First-principles data

With PBEsol, we obtain for tetragonal calcium carbide a computed smallest direct gap of 2.166 eV. Experiment gives PtS (tetragonal, B17, P42/mmc) at ambient pressure an optical gap of 0.8 eV (polycrystal). With GW (G0W0@PBE), we obtain for platinum(II) sulfide (P4₂/mmc, tetragonal) (external pressure of 16 GPa) a computed smallest direct gap of 0.614 eV. Experiment gives CdSe (sphalerite, F-43m) at ambient pressure a band gap of 1.7 eV (300 K, direct). With r2SCAN, we obtain for zinc blende cadmium selenide (F4̄3m, cubic) (external pressure of 4.5 GPa) a computed smallest direct gap of 1.180 eV. In experiments on unstrained CaMg2N2 (trigonal P-3m1), the band gap is 3.2 eV (powder, 300 K, diffuse reflectance). With HSE06, we obtain for calcium magnesium nitride (P3̄m1, trigonal) ((0001)-plane biaxial strain: -2.4%) a computed smallest direct gap of 3.445 eV. In the lab, MgSiO3 (enstatite, Pbca) shows a band gap of 8.8 eV (300 K, normal-incidence specular reflectance). Calculations on LiNbO3-type magnesium metasilicate with r²SCAN+rVV10 yield a computed smallest direct gap of 6.492 eV. Experimentally, KO3Cl (P21/m) has a band gap of 8.0 eV (reflection and photoemission yield spectra). Calculations on high-pressure rhombohedral KO₃Cl with PBE+D3 yield a computed smallest direct gap of 4.528 eV. When ZnMgO2 (alloy, P63mc) is measured, the band gap is 4.5 eV (film). Calculations on ZnMgO₂ (P6̄m2, hexagonal) ((0001)-plane biaxial strain: -1%) with r²SCAN+D3(BJ) yield a computed smallest direct gap of 2.559 eV. When CuScO2 (R-3m) is measured, the optical gap is 3.88 eV (3-layer polytype, powder, UV-vis absorption spectra). With PBEsol, we obtain for delafossite copper scandium oxide (R3̄m, rhombohedral) a computed smallest direct gap of 2.208 eV.